DFT results

Calculations on Cs4NbInP4 in P21212 (temperature: 900, bands: hse06, carriers: holes, doping: 19) with strained cells' levels (r²SCAN, without spin-orbit coupling) yield a holes' deformation potential of 1.4 eV.
With r²SCAN, we obtain for Zr3FeRu2 in P4/mmm an elastic constant (C11) of 329 GPa, an elastic constant (C12) of 93.5 GPa, an elastic constant (C13) of 91.4 GPa, an elastic constant (C33) of 324 GPa, an elastic constant (C44) of 59.4 GPa and an elastic constant (C66) of 61.2 GPa.
With r²SCAN, we obtain for SnP2N4 in Cmm2 an energy above hull of 0.0 meV/atom, a cohesive energy of 4.63 eV/atom, a density of 4.11 g/cm³ and a formation energy with spin-orbit coupling of -0.458 eV/atom.
With r²SCAN+U, we obtain for SrCdMn2F8 in Cmmm a mean Bader basin volume (Sr) of 16.8 Å³, a mean Bader basin volume (Cd) of 14.4 Å³, a mean Bader basin volume (Mn) of 10.7 Å³ and a mean Bader basin volume (F) of 16.1 Å³.
With r²SCAN, we obtain for Mg17PdAl11 in Cm a theoretical band gap of 0.0 eV.
As measured, SrAl2O4 (P21) at ambient pressure has a volume of 13.71 Å³/atom (diffraction). With HSE, we obtain for SrAl2O4 in Pnma (pressurized to 5 GPa) a volume of 10 Å³ per atom.
With HSE12s, we obtain for Fe7Al2 in P-3m1 a net magnetic moment of 2.4 μB per atom.
Calculations on ordered ZnSe0.2S0.8 in I-4m2 with r²SCAN (remark: without LO-TO splitting) yield a highest zone-center phonon frequency of 333 cm⁻¹.